First-principles data

formula & symmetry & case & functional & remark & result & observed \\
\hline
ceria (CeO2) & Fm-3m & +0.5% biaxial strain in the (111) plane & GGA-PBEsol & - & lowest optical phonon at the zone centre (negative if imaginary) 274.3 cm⁻¹; mean lattice thermal conductivity at 300 K 14.62 W/(m K); lattice thermal conductivity across the c axis at 300 K 14.43 W/(m K); lattice thermal conductivity along the c axis at 300 K 15.01 W/(m K); mean lattice thermal conductivity at 300 K with a single isotope of each element 14.64 W/(m K) & unstrained CeO2 (Fm-3m): thermal conductivity = 12 W/(m K) (ceramic, 300 K), thermal conductivity = 0.117 W/(cm K) (ceramic, 320.3 K, sintered, density 6.20 g/cm3), thermal conductivity = 10.8 W/(m K) (300 K) \\
AgSbO3 & Fd-3m & - & HSE06+D3 & - & volume 13.3 Å³ per atom & volume = 13.44 Å³/atom (298 K, diffraction) \\
P63/mmc Zr(0001) on I41/amd YSi2(001) & - & - & r²SCAN+rVV10 & - & work of separation 3.50 J/m²; shortest distance across 2.61 Å; contact potential -0.185 eV & - \\
Ca3HoSb3 & Cc & - & r²SCAN+rVV10 shifted to the HSE06 gap & - & refractive index at 589 nm (along b) 3.94; refractive index at 589 nm (at 47° from c) 3.95; refractive index at 589 nm (at 12° from a) 4.01 & - \\
La5Ru2Pt2 & Cmce & - & r²SCAN & - & colour CIELAB (L*) 82; colour CIELAB (a*) -1; colour CIELAB (b*) 6; colour CIELAB (C*) 6 & - \\
Al4C2SeS & I-4 & carbon monovacancy (VC), Wyckoff position 2a (0, 0, 0) & r²SCAN with HSE06 band edges & further charges may be stable & transition level above valence band (+2/+1) 1.20 eV; transition level below conduction band (+2/+1) 1.08 eV; transition level above valence band (+1/0) 1.63 eV; transition level below conduction band (+1/0) 0.66 eV & - \\
Y4RhGa3 & Pmm2 & - & r²SCAN & the magnetic order is undecided & magnetic moment 0.10 μB per atom & - \\
Cs3Na3MnCl8 & R-3m & - & r²SCAN+U+rVV10 shifted to the HSE06 gap & - & onset of direct absorption at 1 per μm 5.87 eV; calculated onset above band gap 0.96 eV; onset of direct absorption at 10 per μm 6.66 eV; direct absorption at 589 nm 0.00 per μm; efficiency of an ideal solar cell 0.5 μm thick by direct absorption 0.0 % & - \\
In4Se3 & Pnnm & - & r²SCAN+rVV10 & - & isochoric specific heat at 298 K 0.244 J/(g K) & - \\
PdAgO2 & Pmmm & (001) in-plane biaxial strain of -2% & rev-vdW-DF2 & - & calculated band gap 0.00 eV & - \\
Cs2U3O8(TeO3)2 & P-1 & - & r²SCAN & - & electronic permittivity 3.47; refractive index 1.86; birefringence 0.321; reflectance below the gap 0.091; electronic polarisability 44.7 Å³ per formula unit; highest polar longitudinal frequency 909 cm-1 & - \\
NdS2 & P21/c & T/K = 600 & r²SCAN & - & frequency below which heat is carried (50%) 52 cm-1; frequency below which heat is carried (90%) 136 cm-1 & - \\
Hf4AuC2S & P-6m2 & - & r²SCAN & - & formation energy -1.13 eV per atom & - \\
Ca3Pt9B2As & P-3m1 & - & r²SCAN & - & field gradient Vzz (B) -0.16 ×10²¹ V/m²; field gradient's asymmetry (B) 0.00; quadrupole coupling size (B) 0.155 MHz; highest NQR line (B) 0.077 MHz; field gradient Vzz (As) -6.48 ×10²¹ V/m²; field gradient's asymmetry (As) 0.00 & - \\
Co4N & Pm-3m & - & r²SCAN & - & states at the Fermi level 0.98 per eV per atom & - \\
Sr2WO5 & Pnma & - & r²SCAN shifted to the HSE06 gap & - & onset of direct absorption at 1 per μm 4.43 eV; calculated onset above band gap 0.07 eV; onset of direct absorption at 10 per μm 4.92 eV; direct absorption at 589 nm 0.00 per μm; efficiency of an ideal solar cell 0.5 μm thick by direct absorption 0.0 % & - \\